* Ra₄HfO₆ (space group R3̄c): r2SCAN formation energy -3.0 eV per atom
* AlAsO4 (space group Cmcm): r2SCAN shifted to the HSE06 gap refractive index at long wavelengths 1.76, electronic permittivity 3.10, refractive index at 589 nm 1.78, birefringence at long wavelengths 0.028, birefringence at 589 nm 0.026, Abbe number 60; vs lab value: AlAsO4 (trigonal, P3121): refractive index 1.596 (at 589.6 nm)
* AgZn₁₁Ga₁₇ (space group Cm): r2SCAN field gradient Vzz (Ag) -2.35 ×10²¹ V/m², field gradient's asymmetry (Ag) 0.44
* SrRhSn (space group P4/nmm): r2SCAN+rVV10 states at the Fermi level per eV per atom of its element (Sr 4d) 0.65, states at the Fermi level per eV per atom of its element (Rh 4d) 0.65, states at the Fermi level per eV per atom of its element (Sn 5s) 0.018, states at the Fermi level per eV per atom of its element (Sn 5p) 0.48
* C12H10Cl2N2S2 (space group Cc): r2SCAN+rVV10 energy above hull 269 meV/atom, cohesive energy 4.85 eV/atom, density 1.66 g/cm³
* Ba₂Ir₂Sn (space group C2/c): r2SCAN states at Fermi level with spin-orbit coupling 0.15 per eV per atom
* MnCo₃B₄ (space group Pm), nonmagnetic calculation: r2SCAN volume 8 Å³ per atom
* CoPaNpS₄ (space group P1̄): r2SCAN energy above hull 78 meV/atom, cohesive energy 5.51 eV/atom, density 7.23 g/cm³, formation energy with spin-orbit coupling -1.591 eV/atom
* Cs₂NaC₆N₉(213̄0) (space group P6₃/m), terminated by 0.5 N (out of 2 N) over C, N (out of CN₂), 0.5 N (out of NaN), C, N (out of CN₂), Cs, a half layer of N and C, from the bulk band edges: r2SCAN surface electron affinity 1.5 eV
* Cs₂PdBi₂ (space group Cmcm): HSE06 calculated least direct gap 1.28 eV, calculated band gap with spin-orbit coupling 0.80 eV
* MnTaO₄ (space group I4₁md): HSE06 volume 11 Å³ per atom
* BeZnGe2As4 (space group I-4), at 600 K: r2SCAN frequency below which heat is carried in 100 nm grains (50%) 68 cm-1, frequency below which heat is carried in 100 nm grains (90%) 129 cm-1
* Bi₃Se₄ (space group R3̄m), (0001)-plane biaxial strain: -3%: LDA density of states within about 0.2 eV of the Fermi level 0.535 states/eV per atom, mean in-plane stress, positive in tension -1.567 GPa
* β-thorium(IV) chloride, Hᵢ, defect formation energy minimized over growth conditions: r2SCAN+rVV10 with HSE06 band edges formation energy with Fermi level at valence band top (charge +1) -0.95 eV, formation energy with Fermi level at valence band top (charge 0) 3.03 eV, formation energy with Fermi level at valence band top (charge -1) 5.09 eV
* Pb₃Si₄C₂Ge₅ (space group R3m): TASK density of states within about 0.4 eV of the Fermi level 0.155 states/eV per atom
* gold(I) fluoride (AuF) (space group I4₁/amd): r2SCAN field gradient Vzz (F) -14.4 ×10²¹ V/m², field gradient's asymmetry (F) 0.59
* Ba₄SrCo₂N₄ (space group P2₁/c), temperature: 300: Boltzmann equation in r2SCAN (remark: without scattering by spins) mean lattice thermal conductivity at 300 K by the Boltzmann equation in r2SCAN 0.82 W/(m K), lattice thermal conductivity in its worst direction at 300 K by the Boltzmann equation in r2SCAN 0.67 W/(m K), ratio of the best direction's lattice thermal conductivity to the worst's at 300 K by the Boltzmann equation in r2SCAN 1.43
* NiTi17N18 (space group P4/mmm): r2SCAN density 5.49 g/cm³, energy above competing phases 28 meV/atom, cohesive energy 6.56 eV/atom, states at Fermi level 0.41 per eV per atom
* Sr6Sn2NS (space group Fm-3m): r2SCAN+rVV10 states at the Fermi level per eV per atom of its element (Sr 4d) 0.38, states at the Fermi level per eV per atom of its element (Sn 5s) 0.006, states at the Fermi level per eV per atom of its element (Sn 5p) 1.71, states at the Fermi level per eV per atom of its element (N 2p) 0.041, states at the Fermi level per eV per atom of its element (S 3p) 0.034
* Tl₃CdMn₂Cl₉ (space group P3̄m1): r2SCAN+U+rVV10 largest spin moment within a sphere 4.43 μB
* PdPt₂Sb₂ (space group R3̄m), uniaxial strain ε = +1% along [112̄0]: PBEsol calculated band gap 0.0 eV
* Sc2CoAu (space group P4/mmm): r2SCAN calculated band gap with spin-orbit coupling 0.00 eV
* LiMnCrF₆ (space group P3̄1c): r2SCAN with spin–orbit coupling spin magnetisation 0.90 T; vs lab value: LiMnCrF6 (phase not stated): saturation moment per atom 0.456 μB (4.2 K)
* Ca₄ZnSi₇ (space group C2): r2SCAN with the coupling to phonons Sommerfeld coefficient γ in r2SCAN, with any correction for spin-orbit coupling 9.95 mJ/(mol K²)
* VNb2CN2 (space group I4/mmm), on the lattice of TiNb2CN2: LAK calculated band gap 0.0 eV
* Mn2AlHf2N5 (space group R3m): r2SCAN largest atomic moment 3.69 μB, magnetisation 0.00 T, lead of parallel spins over the best other order -336 meV per magnetic atom
* FeCo₆Ni (space group Amm2): r2SCAN magnetisation 1.90 T, spin polarisation at Fermi level -69 %
* Ga2SeS (space group R3m), sheet, 2 layers: r2SCAN+D3(BJ) cleavage energy 0.3 J/m²
* SnNbS₂ (space group P6₃/mmc): r2SCAN volume 21 Å³ per atom; vs lab value: volume 20.78 Å³/atom (diffraction)
* BaBe₂N₂ (space group I4/mcm): r2SCAN energy above hull 0.0 meV/atom, cohesive energy 4.99 eV/atom, density 4.53 g/cm³
* K₂Pb₂S₃ (space group I2₁3): r2SCAN+rVV10 formation energy -0.9 eV per atom
* CsRb₂CaBr₅ (space group Immm): r2SCAN+rVV10 hole mass (along b) 0.68 m_e, hole mass (along a) 42 m_e, hole mass (along c) 45 m_e